r2SCAN predicts that WMo4Si3 (space group I4/mcm, #140) has a nearest-neighbour spacing d(Si–Si) of 2.47 Å, a nearest-neighbour spacing d(W–W) of 2.47 Å and a distance between the nearest molybdenum and silicon atoms of 2.52 Å.
r2SCAN predicts that Ca4SiAs (space group P4/mmm, #123) has an Im ε_inter at ħω = 0.5 eV of 0.21, an Im ε_inter at ħω = 0.75 eV of 0.06, an Im ε_inter at ħω = 1 eV of 0.04, an Im ε_inter at ħω = 1.25 eV of 0.07, an Im ε_inter at ħω = 1.5 eV of 2.1 and an Im ε_inter at ħω = 2 eV of 4.3.
PBEsol gives CaCoCu2 (space group R3m, #160) a min. optical phonon freq. at Γ (imag. as negative) of 94.80 1/cm.
revPBE0 predicts that Zn2Cd2SSeTe2 (space group Fmm2) has a B0 of 48 GPa.
r2SCAN gives Ti3Rh2In3 (space group P-62m, #189) a real part of the dielectric function at 633 nm of 0.45 and an imaginary relative permittivity (2nk) at 633 nm of 20.
r²SCAN+rVV10 gives CsHg3Bi (1 0 0) (space group I4mm, #107) a surface energy σ of 0.35 J/m2.
r2SCAN predicts that cubic CuSe2 (remark: metallic, and in good metals electrons carry most of the heat) has an electronic thermal conductivity LσT at 300 K (Wiedemann–Franz) of 13 W/(m K), a B/G ratio of 2.49, a speed of sound (longitudinal) of 4.18 km s⁻¹, a S-wave velocity VS of 2.14 km s⁻¹, a mean sound speed of 2.39 km s⁻¹, a characteristic Debye temperature Θ of 266 K and a κ_min of 0.66 W/(m K). As measured, it has a Debye temperature of 250 K (calorimetric, low-temperature specific heat).
HSE06 predicts that W on Mo's site next to a vacancy of S in 2H-MoS2 (space group P63/mmc) has a binding energy Eb (isolated defects minus complex) for W_Mo[0] + V_S[0] -> (W_Mo–V_S)[0] of -0.03 eV and a binding energy Eb (isolated defects minus complex) for W_Mo[0] + V_S[-1] -> (W_Mo–V_S)[-1] of -0.07 eV.
r2SCAN predicts that La2RuP (space group Amm2) has a plasma frequency of 2.88 eV, an rms Fermi velocity ⟨v_F²⟩^(1/2) of 3.24 ×10⁵ m/s, a ρ·λ of 20.5 ×10⁻¹⁶ Ω m², a ħω_p,min of 1.79 eV, a maximum plasma frequency of 3.79 eV and a ρ0λ along the best axis of 12.8 ×10⁻¹⁶ Ω m².
HSE06 predicts that a substitutional niobium impurity at the tungsten site in Sr2ZnWO6 (space group P2_1/c, #14) (remark: The perfect crystal gains by a distortion that a defect or a carrier set off in another calculation, so it is probably unstable at 0 K, and these numbers are for the undistorted form) has a charge-state transition level (+1/-1) referenced to the VBM of 0.93 eV and a charge-state transition level (+1/-1) under the CBM of 3.65 eV.
r²SCAN+rVV10 gives AgNb2PS10 (space group C2/c, #15) a volume per atom of 21.5 Å3/atom.
r2SCAN predicts that Y2GaAl4Si (space group Amm2, #38) (+0.75% biaxial strain in the (001) plane) has a volume per atom of 19.1 Å3/atom.
r2SCAN gives MnAu8Ga2 (space group P-1) a N(EF) including spin-orbit coupling of 0.26 per eV per atom.
r²SCAN+rVV10 and r²SCAN gives Bi2Se2S (space group R3m, #160) (remark: signs depend on the cell's orientation) a piezoelectric strain coefficient d15 of -17.1 pC/N, a piezoelectric strain coefficient d22 of 5.4 pC/N, a piezoelectric strain coefficient d31 of 0.0 pC/N and a piezoelectric strain coefficient d33 of -6.1 pC/N.
r2SCAN predicts that cubic Laves phase ZrZn2 has a shear modulus of 73 GPa and an elastic modulus (E) of 180 GPa.
HSE06 gives Na2Mn2CrO6 (space group C2, #5) a computed energy gap of 2.57 eV.
PBEsol gives In3AlAs3Sb (space group Pmm2, #25) a min. optical phonon freq. at Γ (imag. as negative) of 48.23 1/cm.
r²SCAN + spin-orbit coupling gives half-Heusler HfRhAs (space group F-43m, #216) a ΔSO of 0.048 eV, a SOC-induced valence-band spin splitting of 12 meV and a magnitude of the conduction-band spin splitting of 0.00 meV.
r2SCAN gives GeMoO5 (space group P4/n) a volume per atom of 12.5 Å3/atom.
HSE06 gives P in place of Ge at the interface of PtGe2(100) on Ge(001) (1.55×10¹⁴ per cm²) (remark: the contact is strongly strained; a lone dopant may differ; an idealized interface; the same calculation in r2SCAN failed its lab check) a relative energy E_rel on an interior Ge lattice site (main interface site taken as zero) of 1.17 eV, a relative energy (Ge site in the 3rd Ge atomic layer vs. main interface site) of 0.49 eV, a ΔE vs. main interface site (Ge site, PtGe2 atomic layer 1) of 0.00 eV and an energy at the Ge site in bulk PtGe2 relative to the main interface site of 0.24 eV.
r2SCAN predicts that Hf3RhCu2 (space group Cmmm) has a single-crystal elastic constant C44 of 58.5 GPa, a single-crystal elastic constant C55 of 61.7 GPa and a single-crystal elastic constant C66 of 32.3 GPa.
r2SCAN gives EuMgGe (space group Pnma, #62) a shear modulus of 35.0 GPa, an elastic modulus (E) of 84.6 GPa, a Poisson's ratio σ of 0.21, a density of 5.67 g/cc, a B of 47.5 GPa and a universal anisotropy index A^U of 0.59.
r2SCAN gives Sc2YAlN4 (space group Cmm2) a ΔEf of -1.81 eV/atom.
r2SCAN gives La8RuRhIr2 (space group P2/m, #10) a DOS(EF) of 0.76 per eV per atom.